Computed values

| Compound | Space group | System | Method | Result | lab value |
|---|---|---|---|---|---|
| ordered BaHf0.125Ti0.875O3 | I4mm | free holes | HSE06 + spin-orbit coupling | Seebeck coefficient at 600 K (doping 1e+18 per cm³) 712 μV/K; Seebeck coefficient at 600 K (doping 1e+19 per cm³) 514 μV/K; Seebeck coefficient at 600 K (doping 1e+20 per cm³) 317 μV/K; Seebeck coefficient at 600 K (doping 1e+21 per cm³) 127 μV/K | - |
| Sn2O3 | R-3 | holes | HSE06 + spin-orbit coupling | highest power factor over relaxation time (300 K) 3.4 ×10¹⁰ W/(m K² s); highest power factor over relaxation time (600 K) 12 ×10¹⁰ W/(m K² s); highest power factor over relaxation time (900 K) 26 ×10¹⁰ W/(m K² s) | - |
| Zn3Se2Te | C222 | - | r²SCAN | lowest optical phonon at the zone centre (negative if imaginary) 60.30 cm⁻¹; mean lattice thermal conductivity at 300 K 10.98 W/(m K); mean lattice thermal conductivity at 300 K with a single isotope of each element 11.39 W/(m K) | - |
| PbFI on WTe2 | - | - | r²SCAN+rVV10 | binding energy 12.83 meV/Å²; spacing 3.876 Å | - |
| orthorhombic Cu3Sn (100) grown on orthorhombic Ti3B4 (001) | - | - | r²SCAN+rVV10 | work of separation 3.08 J/m²; shortest distance across 2.18 Å; contact potential 0.91 eV | - |
| YNi2RuGa4 | R-3m | - | r²SCAN | interband ε2 (0.5 eV) 22; interband ε2 (0.75 eV) 26; interband ε2 (1 eV) 34; interband ε2 (1.25 eV) 26; interband ε2 (1.5 eV) 24; interband ε2 (2 eV) 16 | - |
| K3Y2PuSe6 | C2/m | - | r²SCAN+rVV10 | energy above hull 1 meV/atom; cohesive energy 4.60 eV/atom; density 4.83 g/cm³; formation energy with spin-orbit coupling -1.976 eV/atom | - |
| hexagonal ZrO | - | absolute temperature 600 K | r²SCAN | frequency below which heat is carried (50%) 128 cm-1; frequency below which heat is carried (90%) 219 cm-1 | - |
| As2O3 | P42/n | - | r²SCAN+rVV10 | volume 17.1 Å³ per atom | As2O3 (P21/c): volume 16.34 Å³/atom (298 K, diffraction) |
| WPd6Pt2 | C2/m | - | r²SCAN | elastic constant (C44) 112 GPa; elastic constant (C55) 101 GPa; elastic constant (C66) 113 GPa; elastic constant (C15) -3.7 GPa; elastic constant (C25) 3.1 GPa; elastic constant (C35) -2.5 GPa | - |
| LaSeF | R-3m | - | GGA-PBEsol | elastic Debye temperature 213.5 K | - |
| NiAs-type NbS | P63/mmc | - | r²SCAN | formation energy -1.09 eV per atom | - |